When PaScI$_{6}$ in C2/m, No. 12 is calculated with r2SCAN+rVV10, the E$_{hull}$ is 71 meV per atom, the crystal binding energy relative to isolated atoms is 3.68 eV atom⁻¹, the crystal density is 5.32 g/cm^3 and the spin-orbit-corrected formation energy per atom is -1.185 eV atom⁻¹. We ran r2SCAN+rVV10 on Cd$_{2}$TlCs$_{2}$Br$_{7}$ in I4/mmm, No. 139 and found that its band center ε_4d − E$_{VBM}$ of occupied Cd states is -7.28 eV, its per-atom electron population of the occupied Br(4p) states is 5.6 and its band center ε_4p − E$_{VBM}$ of occupied Br states is -1.24 eV. We ran DFT-r2SCAN on Y3Pd2Au3 in P-62m and found that its wavelength of the reflectance dip is 530 nm and its dip reflectance is 42 %. We ran DFT-r2SCAN on Pd$_{4}$Ti$_{2}$HfSb$_{4}$ in I-42m, No. 121 and found that its high-frequency dielectric constant ε$_{∞}$ is 19.3, its ionic dielectric constant is 3.60, its index of refraction (n) is 4.39, its linear birefringence is 0.016, its reflectance in the transparent region below the gap is 0.396 and its electronic contribution to the polarizability is 48.9 Å³ per formula unit. We ran DFT-r2SCAN on Ta4SiP in P4/mcc and found that its Ta-site V$_{zz}$ is -13.4 ×10²¹ V/m², its Ta quadrupolar asymmetry parameter η$_{Q}$ is 0.73, its Ta quadrupolar coupling magnitude is 1024 MHz, its highest pure quadrupole resonance frequency of tantalum is 207 MHz, its Si-site V$_{zz}$ is 4.16 ×10²¹ V/m² and its Si quadrupolar asymmetry parameter η$_{Q}$ is 0.00. When NpU$_{3}$Cs$_{4}$S$_{12}$ in Im-3m, No. 229 is calculated with r2SCAN+rVV10, the J$_{s}$ is 0.020 T. We ran r2SCAN+rVV10 with HSE06 band edges on the $\mathrm{O_{Bi}}$ defect in Bi$_{2}$MgBa$_{2}$ in Cmc2$_{1}$, No. 36 (site 4a at 0 0.17 0.73, in the growth that favours it most) and found that its defect formation energy at mid-gap is 2.46 eV. When Sc$_{4}$GeTeSe$_{2}$ in P2/m, No. 10 is calculated with DFT-r2SCAN, the plasma frequency is 3.55 eV, the rms Fermi velocity ⟨v_F²⟩^(1/2) is 5.14 ×10⁵ m/s, the resistivity–mean free path product (ρλ) is 20.9 ×10⁻¹⁶ Ω m², the plasma frequency along the direction where it is lowest is 2.80 eV, the max. plasma freq. is 4.05 eV and the figure of merit ρλ along the optimal transport axis is 16.8 ×10⁻¹⁶ Ω m². When PrRh₂Ge₂ in I4/mmm is calculated with DFT-r2SCAN, the F$_{vib}$ including zero-point energy at 50 K is 30 meV per atom, the F$_{vib}$ including zero-point energy at 100 K is 26 meV per atom, the F$_{vib}$ including zero-point energy at 200 K is 7 meV per atom, the F$_{vib}$ including zero-point energy at 298 K is -24 meV per atom, the F$_{vib}$ including zero-point energy at 600 K is -159 meV per atom and the F$_{vib}$ including zero-point energy at 1000 K is -399 meV per atom. We ran DFT-r2SCAN on SnGa$_{3}$Pd in P2$_{1}$/m, No. 11 and found that its bare Drude plasma energy is 5.95 eV, its unscreened plasma energy (minimum over polarisation directions) is 4.71 eV, its energy of the lowest plasmon mode is 14.11 eV, its plasmonic figure of merit −ε′/ε″ at 633 nm is 0.65, its solar absorptance at zero transmittance is 24 % and its daylight transmittance of a 10 nm film is 10 %. When RhNiF$_{6}$ in R-3, No. 148 is calculated with r2SCAN+U, the E$_{hull}$ is 0.0 meV per atom and the crystal density is 4.81 g/cm^3. We ran DFT-r2SCAN on Ti3P-type Ta$_{3}$Si and found that its N(E$_{F}$) is 0.49 per eV per atom. We ran r2SCAN shifted to the HSE06 gap on Ba2In2O5 in C2/c and found that its calculated onset–gap separation (E$_{onset}$ − E$_{gap}$) is 0.53 eV, its threshold energy for direct absorption of 10 per micrometer is 3.83 eV, its linear absorption coefficient (direct transitions, 589 nm) is 0.013 per μm and its theoretical maximum power conversion efficiency of a 0.5 μm thick solar cell from direct absorption is 8.9 %. When BaPt2ZnSn in I-4m2 is calculated with DFT-r2SCAN (remark: metallic, and in good metals electrons carry most of the heat), the bulk-to-shear modulus ratio is 4.24, the longitudinal sound velocity is 3.31 km s⁻¹, the shear wave velocity is 1.40 km s⁻¹, the average elastic wave velocity v$_{m}$ is 1.59 km s⁻¹, the θ$_{Debye}$ is 167 K and the minimum lattice contribution to the thermal conductivity is 0.42 W/m·K. When SnAu$_{5}$ in R32, No. 155 (-1.5% biaxial strain in the (0001) plane) is calculated with PET-OMat-S (machine-learned potential), the volume per atom is 19 A^3/atom. When unstrained SnAu5 (R32) is measured, the volume is 17.88 Å³/atom (diffraction). When CaB6 in Pm-3m is calculated with DFT-r2SCAN, the a-axis lattice constant is 4.135 Å. As measured, CaB6 (Pm-3m) has a = 4.153 Å (CaB6 type). We ran DFT-r2SCAN on Ca2NbIr4Ge3 in P-4m2 and found that its real part of the dielectric function at 633 nm is 0.87 and its imaginary part of the dielectric function at 633 nm is 18. When Ca2La4Ni3N6 in Immm is calculated with DFT-r2SCAN, the formation energy is -1.1 eV atom⁻¹. When PdCu$_{2}$Ge in I-4m2, No. 119 is calculated with DFT-r2SCAN, the per-atom electron population of the occupied Ge(4p) states is 3.1 and the normalized first moment of the occupied Ge 4p projected density of states about E$_{F}$ is -4.27 eV. We ran r2SCAN+rVV10 on Fddd TiGe$_{2}$(111)/R-3 CaMgC$_{2}$O$_{6}$(21-34) (remark: this method failed a lab check: work of separation) and found that its ideal work of separation is 0.41 J/m2. We ran PET-OMat-S (machine-learned potential) on inverse Heusler CoFe$_{2}$Ge (remark: without LO-TO splitting) and found that its highest Γ-point phonon frequency is 255 cm-1. We ran DFT-r2SCAN on CuCo$_{6}$Ti$_{5}$ in Immm, No. 71 and found that its longest Ti–X distance (X = first-shell neighbor) is 3.074 Å. When MnCrSb$_{2}$ in P-3m1, No. 164 is calculated with r2SCAN + spin-orbit coupling, the magnetocrystalline anisotropy constant is 0.73 MJ/m³, the E$_{MAE}$ is 0.20 meV per magnetic atom, the anisotropy field B$_{a}$ is 1.9 T, the κ (magnetic hardness) is 1.01, the upper bound on (BH)_max is 178 kJ/m³ and the spin-only saturation magnetization μ₀M_s is 0.95 T. We ran r2SCAN+rVV10 on C$_{12}$H$_{4}$Br$_{4}$O$_{2}$ in P2$_{1}$/c, No. 14 and found that its C–H nearest-neighbor distance is 1.08 Å, its C–O nearest-neighbor distance is 1.22 Å, its distance between nearest carbon atoms is 1.35 Å and its C–Br nearest-neighbor distance is 1.88 Å.